Formula & Space group & Case & Functional & Remark & Result & measured \\
\hline
LuTi2InC & P4/mmm, tetragonal & using the ScTi2InC cell parameters & DFT (r2SCAN) & - & mean distance to the nearest neighbour 2.329 Å; mean distance from the Lu site to its 2 nearest neighbours 2.235 Å & - \\
Ca3SeS2 & P-3m1, trigonal & calcium vacancy defect (v_Ca), 1a position (0, 0, 0), optimal growth conditions for forming this defect & r2SCAN with HSE06 band edges & - & formation energy with Fermi level at valence band top (charge +2) 2.70 eV; formation energy with Fermi level at valence band top (charge -1) 3.41 eV; formation energy with Fermi level at valence band top (charge -2) 4.10 eV & - \\
Ni3InN & P63/mmc, hexagonal & (11-22) slab & the study of adsorption in BEEF-vdW (on RPBE's structures) & - & spread of the adsorption energy of H over BEEF-vdW's ensemble 0.09 eV & - \\
Pd3Ag2Bi & Cmmm, orthorhombic & - & DFT (r2SCAN) & - & density 11.86 g/cm³; mean distance to the nearest neighbour 2.818 Å; lattice constant a 4.247 Å; lattice constant b 12.59 Å; lattice constant c 3.897 Å; mean distance from the Bi site to its 12 nearest neighbours 2.934 Å & - \\
CrRh4Al3 & Pmmm, orthorhombic & - & DFT (r2SCAN) & - & resistivity times mean free path along worst axis 28.1 ×10⁻¹⁶ Ω m² & - \\
Ba2S3 & I41md, tetragonal & - & derived from diffusion Monte Carlo on cohesion (with LDA's fixed nodes) and from the RPA on formation and cohesion (on r2SCAN's orbitals) & - & shortfall of the RPA's cohesive energy 0.06 eV per atom & - \\
Ag2SnS2Se & Cmc21, orthorhombic & (100) slab, 6.1 Å slab & hybrid DFT (HSE06) & - & calculated band gap 2.7 eV & - \\
Na6MgTi3Si2O8(PO4)4 & P1, triclinic & - & G₀W₀@r2SCAN & - & calculated excess of the least direct gap over the band gap by G0W0, before the exciton 0.01 eV & - \\
CsAlThS4 & P21/m, monoclinic & - & hybrid DFT (HSE06) & - & calculated least direct gap 3.44 eV; calculated band gap with spin-orbit coupling 3.23 eV; calculated least direct gap with spin-orbit coupling 3.44 eV & - \\
Si2(CN2)N2 & Aea2 & P on Si's site & hybrid DFT (HSE06) & - & transition level above valence band (+1/-1) 3.82 eV; transition level below conduction band (+1/-1) 1.97 eV & - \\
VP4 & C2/c, monoclinic & - & DFT (r2SCAN) & - & states at the Fermi level per eV per atom of its element (V 3d) 0.65; states at the Fermi level per eV per atom of its element (P 3p) 0.11 & - \\
YFe2Co2B & Cmm2, orthorhombic & - & DFT (r2SCAN) & - & field gradient Vzz (B) -0.26 ×10²¹ V/m²; field gradient's asymmetry (B) 0.08; quadrupole coupling size (B) 0.257 MHz; highest NQR line (B) 0.129 MHz & - \\
CsIOF4 & Pnma, orthorhombic & - & DFT (r2SCAN) & - & calculated least direct gap 5.65 eV; calculated band gap with spin-orbit coupling 5.49 eV & - \\
Ge2SbTe4 & C2/m & (20-1) surface, ending in Te over Ge & r2SCAN+rVV10 & - & tensile surface stress averaged over directions 0.2 N/m & - \\
MgCdTe2 & Cm, monoclinic & - & r2SCAN+rVV10 & - & bulk modulus 40 GPa & - \\
Dy3Pt2Ga9 & Immm, orthorhombic & - & DFT (r2SCAN) & 4f levels left out & calculated band gap 0.0 eV & - \\
GdOs2B2 & Fddd & - & DFT (r2SCAN) & - & field gradient Vzz (Gd) -12.4 ×10²¹ V/m²; field gradient's asymmetry (Gd) 0.57; quadrupole coupling size (Gd) 382 MHz; highest NQR line (Gd) 201 MHz; field gradient Vzz (B) -1.40 ×10²¹ V/m²; field gradient's asymmetry (B) 0.62 & - \\
MoRuRhPt & Pmmm, orthorhombic & - & LDA (VWN) & - & density of states within about 0.2 eV of the Fermi level 0.967 states/eV per atom; mean Fermi velocity 3.940 10⁵ m/s & - \\
Al2GeSiTe6 & P1 & - & r2SCAN+rVV10 & - & volume 33 Å³/atom & - \\
Zr3GeO8 & I-42m, tetragonal & - & DFT (PBEsol) & - & lattice constant a 5.000 Å; lattice constant c 10.43 Å & a = 5.005, c = 10.452 Å (diffraction) \\
YSc3In2N6 & P3m1, trigonal & +3% equibiaxial strain in (10-10) & hybrid DFT (HSE06) & - & lowest optical phonon at the zone centre (negative if imaginary) 63.11 cm⁻¹ & - \\
MgF2 & I41/amd, tetragonal & 600 K & DFT (r2SCAN) & - & frequency below which heat is carried in 100 nm grains (50%) 132 cm-1; frequency below which heat is carried in 100 nm grains (90%) 322 cm-1 & - \\
CdSnBiSb & R3m & - & r2SCAN+rVV10 & - & net magnetic moment 0.0 μB/atom & - \\
Mg4Ir2InGe & P-6m2, hexagonal & - & DFT (r2SCAN) & - & formation energy -0.4 eV/atom & - \\